Calculated properties

Task: estimate the PBEsol+DMFT at 600 K with a fixed double counting, paramagnetic result for VCrNi2 in I-4m2 (double counting: fixed, bands: pbesol, kelvin: 600).
Answer: DMFT bandgap Eg in the PM phase 0.0 eV, largest PM-state long-lived site magnetic moment along one axis calculated with DMFT 2.29 Bohr magnetons and maximum root-mean-square z component of the instantaneous local moment in DMFT 2.90 Bohr magnetons

Q: What does PBEsol+DMFT at 600 K with a fixed double counting, paramagnetic give for Co₅InLa₁₂ in Immm?
A: The DMFT bandgap Eg in the PM phase is 0.0 eV, the m*/m_DFT from DMFT is 1.25, the DMFT-calculated electronic heat capacity coefficient per f.u. is 45.7 mJ/(mol K²), the instantaneous on-site magnetic moment m_inst (DMFT) is 1.551 Bohr magnetons and the local magnetic moment at long times in dynamical mean-field theory is 0.49 Bohr magnetons.

Task: estimate the PBEsol+DMFT at 600 K, paramagnetic result for Cr₂N₂Ti in C2/m (double counting: following, bands: pbesol, kelvin: 600).
Answer: DMFT bandgap Eg in the PM phase 0.0 eV

Q: What does r2SCAN+DMFT at 600 K with a fixed double counting, paramagnetic give for Al₂Cr₃V in P3̄m1 (double counting: fixed, bands: r2scan, kelvin: 600)?
A: The DMFT bandgap Eg in the PM phase is 0.0 eV, the largest PM-state long-lived site magnetic moment along one axis calculated with DMFT is 2.10 Bohr magnetons and the maximum root-mean-square z component of the instantaneous local moment in DMFT is 2.82 Bohr magnetons.

Q: What does PBEsol+DMFT at 600 K with J = 0.4 eV and a fixed double counting, paramagnetic give for Fe2Co2Al in R-3m (j: 0.4, double counting: fixed, bands: pbesol, kelvin: 600)?
A: The DMFT bandgap Eg in the PM phase is 0.0 eV, the m*/m_DFT from DMFT is 2.37, the DMFT-calculated electronic heat capacity coefficient per f.u. is 103.8 mJ/(mol K²), the largest PM-state long-lived site magnetic moment along one axis calculated with DMFT is 1.27 Bohr magnetons and the maximum root-mean-square z component of the instantaneous local moment in DMFT is 1.97 Bohr magnetons.

Task: estimate the r2SCAN+DMFT at 600 K with a fixed double counting, paramagnetic result for Fe₄ScSi₂ in Pnnm (double counting: fixed, bands: r2scan, kelvin: 600).
Answer: DMFT bandgap Eg in the PM phase 0.0 eV

Task: estimate the PBEsol+DMFT at 600 K with a fixed double counting, paramagnetic result for shandite-type Ni3Sn2S2 in R-3m.
Answer: DMFT bandgap Eg in the PM phase 0.0 eV, m*/m_DFT from DMFT 1.30, DMFT-calculated electronic heat capacity coefficient per f.u. 8.3 mJ/(mol K²), maximum root-mean-square z component of the instantaneous local moment in DMFT 0.98 Bohr magnetons and largest PM-state long-lived site magnetic moment along one axis calculated with DMFT 0.10 Bohr magnetons
In experiments on Ni3Sn2S2 (R-3m), the band gap is 0 eV (metallic, no gap).

Task: estimate the PBEsol+DMFT at 600 K, paramagnetic result for KNbO₆SrV in Fddd (double counting: following, bands: pbesol, kelvin: 600).
Answer: DMFT bandgap Eg in the PM phase 0.0 eV, m*/m_DFT from DMFT 1.80, DMFT-calculated electronic heat capacity coefficient per f.u. 11.3 mJ/(mol K²), largest PM-state long-lived site magnetic moment along one axis calculated with DMFT 0.60 Bohr magnetons and maximum root-mean-square z component of the instantaneous local moment in DMFT 1.58 Bohr magnetons

Q: What does r2SCAN+DMFT at 600 K with a fixed double counting, paramagnetic give for As₂Ca₃Fe₂La₂N₆Nb₂S in I4/mmm (double counting: fixed, bands: r2scan, kelvin: 600)?
A: The DMFT bandgap Eg in the PM phase is 0.0 eV, the largest PM-state long-lived site magnetic moment along one axis calculated with DMFT is 1.06 Bohr magnetons and the maximum root-mean-square z component of the instantaneous local moment in DMFT is 2.12 Bohr magnetons.

Q: What does r2SCAN+DMFT at 600 K with a fixed double counting, paramagnetic give for Nb2NiPd9 in I4/mmm (double counting: fixed, bands: r2scan, kelvin: 600)?
A: The DMFT bandgap Eg in the PM phase is 0.0 eV, the largest PM-state long-lived site magnetic moment along one axis calculated with DMFT is 0.51 Bohr magnetons and the maximum root-mean-square z component of the instantaneous local moment in DMFT is 1.73 Bohr magnetons.

Q: What does r2SCAN+DMFT at 600 K with a fixed double counting, paramagnetic give for Fe₂Rh₃Si in R3̄m?
A: The DMFT bandgap Eg in the PM phase is 0.0 eV, the maximum root-mean-square z component of the instantaneous local moment in DMFT is 2.86 Bohr magnetons and the largest PM-state long-lived site magnetic moment along one axis calculated with DMFT is 2.65 Bohr magnetons.

Q: What does r2SCAN+DMFT at 600 K with a fixed double counting, paramagnetic give for Dy3Co6Ge5 in Immm (remark: 4f levels left out; 4f moments left out)?
A: The DMFT bandgap Eg in the PM phase is 0.0 eV, the m*/m_DFT from DMFT is 1.49, the instantaneous on-site magnetic moment m_inst (DMFT) is 1.469 Bohr magnetons and the local magnetic moment at long times in dynamical mean-field theory is 0.43 Bohr magnetons.

Q: What does PBEsol+DMFT at 600 K with a fixed double counting, paramagnetic give for AlCTaTi in P3̄m1?
A: The DMFT bandgap Eg in the PM phase is 0.0 eV, the m*/m_DFT from DMFT is 1.05, the DMFT-calculated electronic heat capacity coefficient per f.u. is 2.5 mJ/(mol K²), the maximum root-mean-square z component of the instantaneous local moment in DMFT is 1.56 Bohr magnetons and the largest PM-state long-lived site magnetic moment along one axis calculated with DMFT is 0.00 Bohr magnetons.

Task: estimate the r2SCAN+DMFT at 600 K with a fixed double counting, paramagnetic result for Mn₄NbZr in R3m (double counting: fixed, bands: r2scan, kelvin: 600).
Answer: DMFT bandgap Eg in the PM phase 0.0 eV, largest PM-state long-lived site magnetic moment along one axis calculated with DMFT 1.23 Bohr magnetons and maximum root-mean-square z component of the instantaneous local moment in DMFT 2.40 Bohr magnetons

Q: What does r2SCAN+DMFT at 600 K with a fixed double counting, paramagnetic give for Fe₈NbSn₄Ta₂Ti in P4/mmm (double counting: fixed, bands: r2scan, kelvin: 600)?
A: The DMFT bandgap Eg in the PM phase is 0.0 eV, the largest PM-state long-lived site magnetic moment along one axis calculated with DMFT is 0.71 Bohr magnetons and the maximum root-mean-square z component of the instantaneous local moment in DMFT is 1.79 Bohr magnetons.

Task: estimate the r2SCAN+DMFT at 600 K with a fixed double counting, paramagnetic result for NiPt₇ in Fm3̄m.
Answer: DMFT bandgap Eg in the PM phase 0.0 eV and m*/m_DFT from DMFT 1.35

Task: estimate the r2SCAN+DMFT at 600 K with a fixed double counting, paramagnetic result for Ti2Co3RhIn2 in P42/mcm.
Answer: DMFT bandgap Eg in the PM phase 0.0 eV, maximum root-mean-square z component of the instantaneous local moment in DMFT 1.55 Bohr magnetons and largest PM-state long-lived site magnetic moment along one axis calculated with DMFT 0.51 Bohr magnetons

Q: What does PBEsol+DMFT at 600 K with a fixed double counting, paramagnetic give for Fe3Ni in Cmmm?
A: The DMFT bandgap Eg in the PM phase is 0.0 eV, the maximum root-mean-square z component of the instantaneous local moment in DMFT is 2.47 Bohr magnetons and the largest PM-state long-lived site magnetic moment along one axis calculated with DMFT is 2.01 Bohr magnetons.

Task: estimate the r2SCAN+DMFT at 600 K with a fixed double counting, paramagnetic result for PdVSe4 in P-3m1 (double counting: fixed, bands: r2scan, kelvin: 600).
Answer: DMFT bandgap Eg in the PM phase 0.0 eV, largest PM-state long-lived site magnetic moment along one axis calculated with DMFT 1.07 Bohr magnetons and maximum root-mean-square z component of the instantaneous local moment in DMFT 1.99 Bohr magnetons

Q: What does PBEsol+DMFT at 600 K with a fixed double counting, paramagnetic give for AlC₃Ta₄ in P6₃/mmc?
A: The DMFT bandgap Eg in the PM phase is 0.0 eV, the m*/m_DFT from DMFT is 1.05, the DMFT-calculated electronic heat capacity coefficient per f.u. is 7.0 mJ/(mol K²), the maximum root-mean-square z component of the instantaneous local moment in DMFT is 1.66 Bohr magnetons and the largest PM-state long-lived site magnetic moment along one axis calculated with DMFT is 0.05 Bohr magnetons.
Experiment gives it a band gap of 0 eV (β, metallic, no gap).

Q: What does r2SCAN+DMFT at 600 K with a fixed double counting, paramagnetic give for PbPd₉ in P4/mmm (double counting: fixed, bands: r2scan, kelvin: 600)?
A: The DMFT bandgap Eg in the PM phase is 0.0 eV, the m*/m_DFT from DMFT is 1.20, the largest PM-state long-lived site magnetic moment along one axis calculated with DMFT is 0.10 Bohr magnetons and the maximum root-mean-square z component of the instantaneous local moment in DMFT is 0.71 Bohr magnetons.

Q: What does PBEsol+DMFT at 600 K with a fixed double counting, paramagnetic give for Co₈GaMn₄Si₃ in R3̄m?
A: The DMFT bandgap Eg in the PM phase is 0.0 eV, the maximum root-mean-square z component of the instantaneous local moment in DMFT is 3.51 Bohr magnetons and the largest PM-state long-lived site magnetic moment along one axis calculated with DMFT is 3.31 Bohr magnetons.

Q: What does r2SCAN+DMFT at 600 K with a fixed double counting, paramagnetic give for Fe₂H₂MnMo₃N in Fd3̄m (double counting: fixed, bands: r2scan, kelvin: 600)?
A: The DMFT bandgap Eg in the PM phase is 0.0 eV, the largest PM-state long-lived site magnetic moment along one axis calculated with DMFT is 0.92 Bohr magnetons and the maximum root-mean-square z component of the instantaneous local moment in DMFT is 2.28 Bohr magnetons.

Task: estimate the r2SCAN+DMFT at 600 K with a fixed double counting, paramagnetic result for CoMnSi₂ in P2₁.
Answer: DMFT bandgap Eg in the PM phase 0.0 eV

Q: What does PBEsol+DMFT at 600 K with a fixed double counting, paramagnetic give for NTi₄Zr in C2/c?
A: The DMFT bandgap Eg in the PM phase is 0.0 eV, the m*/m_DFT from DMFT is 1.17, the DMFT-calculated electronic heat capacity coefficient per f.u. is 11.5 mJ/(mol K²), the maximum root-mean-square z component of the instantaneous local moment in DMFT is 1.62 Bohr magnetons and the largest PM-state long-lived site magnetic moment along one axis calculated with DMFT is 0.12 Bohr magnetons.

Q: What does r2SCAN+DMFT at 600 K with a fixed double counting, paramagnetic give for L21 FeGaNi₂ (double counting: fixed, bands: r2scan, kelvin: 600)?
A: The DMFT bandgap Eg in the PM phase is 0.0 eV, the largest PM-state long-lived site magnetic moment along one axis calculated with DMFT is 2.48 Bohr magnetons and the maximum root-mean-square z component of the instantaneous local moment in DMFT is 2.70 Bohr magnetons.

Task: estimate the r2SCAN+DMFT at 600 K with a fixed double counting, paramagnetic result for CoGe₄Mn in I4/m.
Answer: DMFT bandgap Eg in the PM phase 0.0 eV, maximum root-mean-square z component of the instantaneous local moment in DMFT 3.34 Bohr magnetons and largest PM-state long-lived site magnetic moment along one axis calculated with DMFT 3.10 Bohr magnetons

Q: What does PBEsol+DMFT at 600 K with a fixed double counting, paramagnetic give for B11 AgTi?
A: The DMFT bandgap Eg in the PM phase is 0.0 eV, the m*/m_DFT from DMFT is 1.12, the DMFT-calculated electronic heat capacity coefficient per f.u. is 1.9 mJ/(mol K²), the instantaneous on-site magnetic moment m_inst (DMFT) is 1.671 Bohr magnetons and the local magnetic moment at long times in dynamical mean-field theory is 0.04 Bohr magnetons.

Q: What does PBEsol+DMFT at 600 K, paramagnetic give for Cs₃I₅Mn in I4/mcm (double counting: following, kelvin: 600)?
A: The DMFT bandgap Eg in the PM phase is 4.6 eV, the largest PM-state long-lived site magnetic moment along one axis calculated with DMFT is 4.80 Bohr magnetons and the maximum root-mean-square z component of the instantaneous local moment in DMFT is 4.84 Bohr magnetons.

Q: What does r2SCAN+DMFT at 600 K with a fixed double counting, paramagnetic give for Al₄C₅Ti₂ in R3̄m?
A: The DMFT bandgap Eg in the PM phase is 0.0 eV, the m*/m_DFT from DMFT is 1.04, the maximum root-mean-square z component of the instantaneous local moment in DMFT is 1.47 Bohr magnetons and the largest PM-state long-lived site magnetic moment along one axis calculated with DMFT is 0.00 Bohr magnetons.

Q: What does r2SCAN+DMFT at 600 K with a fixed double counting, paramagnetic give for B₄Ca₂FeRh₄ in Fmmm (double counting: fixed, bands: r2scan, kelvin: 600)?
A: The DMFT bandgap Eg in the PM phase is 0.0 eV, the largest PM-state long-lived site magnetic moment along one axis calculated with DMFT is 1.04 Bohr magnetons and the maximum root-mean-square z component of the instantaneous local moment in DMFT is 1.88 Bohr magnetons.

Q: What does r2SCAN+DMFT at 600 K with a fixed double counting, paramagnetic give for Be₈CoFe₂Mn in P4̄m2 (double counting: fixed, bands: r2scan, kelvin: 600)?
A: The DMFT bandgap Eg in the PM phase is 0.0 eV, the largest PM-state long-lived site magnetic moment along one axis calculated with DMFT is 1.50 Bohr magnetons and the maximum root-mean-square z component of the instantaneous local moment in DMFT is 2.35 Bohr magnetons.